We ran AM05 on PbIn$_6$Sr$_2$ (P$\bar{3}$m1, No. 164) (remark: doubtful: it includes the strain energy of another functional's geometry) and found that its ΔE$_f$ is -0.33 eV/atom.

When MnNaKSi$_4$O$_{10}$ (P$\bar{1}$, No. 2) is calculated with r²SCAN+U (remark: without LO-TO splitting), the ω$_{max}$(Γ) is 1138 cm⁻¹.

When Zn$_5$MgLa$_2$ (Cmcm, No. 63) is calculated with r²SCAN, the d$_{NN}$(Zn–Zn) is 2.56 Å, the d$_{NN}$(Mg–Zn) is 2.70 Å and the d$_{NN}$(La–Zn) is 3.17 Å.

We ran r²SCAN on ZrTa5C6 (C2/m) and found that its elastic stiffness C11 is 603 GPa, its elastic stiffness C12 is 164 GPa, its elastic stiffness C13 is 194 GPa, its elastic stiffness C22 is 605 GPa, its elastic stiffness C23 is 193 GPa and its elastic stiffness C33 is 576 GPa.

We ran r²SCAN on V$_2$Nb$_3$Ge (P1, No. 1) and found that its net magnetic moment μ is 0.01 Bohr magnetons per atom.

We ran r²SCAN with HSE06 band edges on the point defect Co$_{\mathrm{Mg}}$ in Sc$_2$MgS$_4$ thiospinel and found that its ZPL position for electron capture by a center of charge +1 is 2.31 eV, its lattice relaxation energy for electron capture by the +1 charge state is 0.37 eV, its average vibrational quantum for electron capture by a centre of charge +1 is 40 meV and its luminescence band maximum for radiative capture of an electron by the defect with charge +1 is 1.95 eV.

When U$_3$PbRb$_4$S$_{12}$ (Im$\bar{3}$m, No. 229) is calculated with r²SCAN shifted to the HSE06 gap + SOC, the α at 589 nm (direct transitions only) is 27 per μm and the maximum theoretical PV efficiency for a 0.5-micrometer-thick absorber (direct absorption only) is 30.8 %.

When NiRh$_2$YB (P4/mmm, No. 123) (under uniaxial strain of -1% in the [100] direction) is calculated with HSE06, the lowest zone-center optical phonon frequency (negative if imaginary) is 109.5 cm⁻¹.

We ran r²SCAN on Pt2Al (Pmma) and found that its mean Bader charge on platinum atoms is -1.09 e and its mean Bader charge on aluminum atoms is 2.18 e.

We ran r²SCAN on AlB$_2$N$_2$P (I$\bar{4}$m2, No. 119) (under uniaxial strain of -3% in the [110] direction) (remark: without LO-TO splitting) and found that its ω$_{max}$(Γ) is 971 cm⁻¹.

We ran PET-OMat-S (machine-learned potential) on CrN (I4/mmm, No. 139) (-1% (110) biaxial strain) and found that its average volume per atom is 8.7 Å³/atom. In the lab, unstrained CrN (Fm-3m) shows a volume of 8.92 Å³/atom (diffraction).

When FeRu2Ir6 (C2/m) is calculated with r²SCAN, the ΔE$_f$ is -0.03 eV/atom.